First-principles data

formula; space group; system; theory; result; measured
AlLaGe₂; P-3m1; -; DFT-HSE06; "C33 120.7 GPa; C44 49.71 GPa; Hill-averaged Poisson ratio 0.307; longitudinal sound velocity v_l (polycrystalline) 4.483 km/s; v_t (polycrystal) 2.364 km/s; elastic Debye temperature θ_D 276.9 K"; -
PbSnSi; P-3m1; -; DFT (LDA); "C33 85.60 GPa; C44 17.67 GPa; Hill-averaged Poisson ratio 0.344; longitudinal sound velocity v_l (polycrystalline) 3.192 km/s; v_t (polycrystal) 1.558 km/s; elastic Debye temperature θ_D 166.1 K"; -
CuMgRbTe₂; I-4m2; -; DFT-PBEsol; "C33 37.70 GPa; C44 10.78 GPa; Hill-averaged Poisson ratio 0.280; longitudinal sound velocity v_l (polycrystalline) 2.948 km/s; v_t (polycrystal) 1.629 km/s; elastic Debye temperature θ_D 176.2 K"; -
ceria (CeO₂); Fm-3m; -; vdW-DF3-opt2; "C33 342 GPa; C44 57.4 GPa; C66 57.4 GPa"; C44 60 GPa (fluorite, single crystal, 298 K)
CoHfSi; R-3m; on the lattice of VCoSi; DFT-r2SCAN; "C33 360.5 GPa; C44 140.5 GPa; Hill-averaged Poisson ratio 0.363; longitudinal sound velocity v_l (polycrystalline) 6.267 km/s; v_t (polycrystal) 2.903 km/s; elastic Debye temperature θ_D 410.9 K"; -
ε-titanium monoxide; -; -; DFT-PBEsol; "C33 437.0 GPa; C44 154.9 GPa; Hill-averaged Poisson ratio 0.250; longitudinal sound velocity v_l (polycrystalline) 9.063 km/s; v_t (polycrystal) 5.235 km/s; elastic Debye temperature θ_D 799.8 K"; TiO (cubic, Fm-3m): Debye temperature 612 K
scheelite-type barium tungstate; -; -; HSEsol; "C33 87.1 GPa; C44 28.9 GPa; C66 38.3 GPa"; -
ZnPb₂SSe₂; P-3m1; -; DFT-PBEsol; "C33 95.74 GPa; C44 27.57 GPa; Hill-averaged Poisson ratio 0.371; longitudinal sound velocity v_l (polycrystalline) 3.360 km/s; v_t (polycrystal) 1.524 km/s; elastic Debye temperature θ_D 177.6 K"; -
ScTa2Ga4; I4/mmm; -; DFT-r2SCAN; "C33 275.3 GPa; C44 71.52 GPa; Hill-averaged Poisson ratio 0.257; longitudinal sound velocity v_l (polycrystalline) 5.076 km/s; v_t (polycrystal) 2.905 km/s; elastic Debye temperature θ_D 373.0 K"; -
CdSiP₂ (cadmium silicon phosphide); I-42d; -; HSEsol; "C33 118 GPa; C44 59.7 GPa; C66 57.4 GPa"; -
Au₆TaMg; P4/mmm; -; DFT-HSE06; "C33 164.8 GPa; C44 49.39 GPa; Hill-averaged Poisson ratio 0.399"; -
YNi₂B₂C (yttrium nickel borocarbide); I4/mmm; -; r2SCAN+D4; "C33 288 GPa; C44 68.7 GPa; C66 143 GPa"; C33 261 GPa (300 K, ultrasound), C44 67 GPa (single crystal, 300 K, ultrasonic time of flight), C66 140 GPa (77 K, ultrasonic phase method)
ZrKCs₂OF₅; I4mm; -; DFT-r2SCAN; "C33 70.87 GPa; C44 14.97 GPa; Hill-averaged Poisson ratio 0.287; longitudinal sound velocity v_l (polycrystalline) 3.836 km/s; v_t (polycrystal) 2.098 km/s; elastic Debye temperature θ_D 256.3 K"; -
Mo5NbRh2; P-4m2; -; DFT-PBEsol; "C33 466.0 GPa; C44 73.87 GPa; Hill-averaged Poisson ratio 0.330; longitudinal sound velocity v_l (polycrystalline) 6.202 km/s; v_t (polycrystal) 3.123 km/s; elastic Debye temperature θ_D 420.6 K"; -
Al₂Co₃Si₃O₁₂ garnet; -; -; rVV10; "C33 288 GPa; C44 81.6 GPa; C66 81.6 GPa"; -
auricupride (AuCu₃); -; -; vdW-DF-cx; "C33 204 GPa; C44 76.9 GPa; C66 76.9 GPa"; C44 66.3 GPa (single crystal)